First-principles data

Crystal	Space group	System	Theory	Average volume per atom [Å³ per atom]	expt.
KBr2Cl4	I-42d, tetragonal	-	r²SCAN+rVV10	30.1	-
Rh4Pt	I4/m, tetragonal	-	PET-OMat-S (machine-learned potential)	14.3	-
Ta3Te4	P63/m, hexagonal	-	r²SCAN+rVV10	25.8	-
Ca3InO	Pm-3m, cubic	under 6 GPa	LAK	21.7	-
ScSbS	P4/nmm, tetragonal	under uniaxial strain of +1.5% in the [001] direction	PET-OMat-S (machine-learned potential)	22.3	-
SbAlCl6	C2/m	+0.5% biaxial strain in the (010) plane	CHGNet 0.3.0+D3(BJ) (machine-learned potential)	27.8	-
MgLa2HfO6	R-3, rhombohedral	-	HSE	13.0	-
La2BiNiO6	P-1	-	r²SCAN+U+rVV10	14.0	-
Li3AuCdAlAs3	C2221, orthorhombic	-	HSE	18.7	-
rhombohedral bismuth	R-3m, rhombohedral	-	vdW-DF3-opt2	35.6	volume = 34.99 Å³/atom (4 K, diffraction)
Ba2CuSe3	P21/c, monoclinic	spin polarization neglected	r²SCAN	29.8	-
Ag2ZnSiO4	I-4, tetragonal	-	r²SCAN	12.9	Ag2ZnSiO4 (Pc): volume = 12.98 Å³/atom (diffraction)
Bi2ZnNiO6	P21/c, monoclinic	-	r²SCAN+U	11.9	-
Ni12As5	I4/m, tetragonal	-	r²SCAN	11.9	-
ZrCrMn	Pm, monoclinic	-	r²SCAN	16.6	-
Sc16SeS	P-62m	-	PET-MAD-S 1.6 (machine-learned potential)	22.9	-
HfPdAuIn	F-43m	-	r²SCAN	18.3	-
C12H8S4	P-1, triclinic	-	r²SCAN+rVV10	11.5	volume = 11.93 Å³/atom (140 K, diffraction)
Mg3AgGa12	P4/mmm, tetragonal	-	r²SCAN	17.8	-
Sr2Li2CoO2Se2	I4/mmm, tetragonal	-	GGA-PBEsol	16.6	-
Li4O(O2)	C2/m	-	r²SCAN	8.5	-
YbLa2O4I	P4/mmm, tetragonal	-	GGA-PBEsol	18.8	-
Ba2MnZn2As2O2	I4/mmm, tetragonal	biaxial ε∥ = -1%, (001) plane	PET-OMat-S (machine-learned potential)	20.0	-
BaMnCoAs2	I-4m2, tetragonal	-	r²SCAN	22.0	-
Sr6Ag3AlSn2	C2, monoclinic	under uniaxial strain of -1% in the [001] direction	GGA-PBEsol	31.7	-
AgAu	Pbcm, orthorhombic	superlattice with a 2 + 2 repeat	SevenNet-l3i5 (machine-learned potential)	18.1	-
NaLiTl2F8	P2/m, monoclinic	-	r²SCAN	12.5	-
Ba3FeTc2O9	P-3m1, trigonal	-	r²SCAN+U	13.0	-
Pd3Pt3Sn2	Pmmm, orthorhombic	-	r²SCAN	16.1	-
LaYInZn	F-43m, cubic	-	rev-vdW-DF2	26.9	-
KCNS	Pbcm, orthorhombic	under uniaxial strain of +1% in the [100] direction	PET-OMAD-S (machine-learned potential)	20.6	unstrained KCNS (Pbcm): volume = 20.93 Å³/atom (diffraction)
Ag2BiO3	Pnn2, orthorhombic	-	r²SCAN	15.2	volume = 15.10 Å³/atom (diffraction)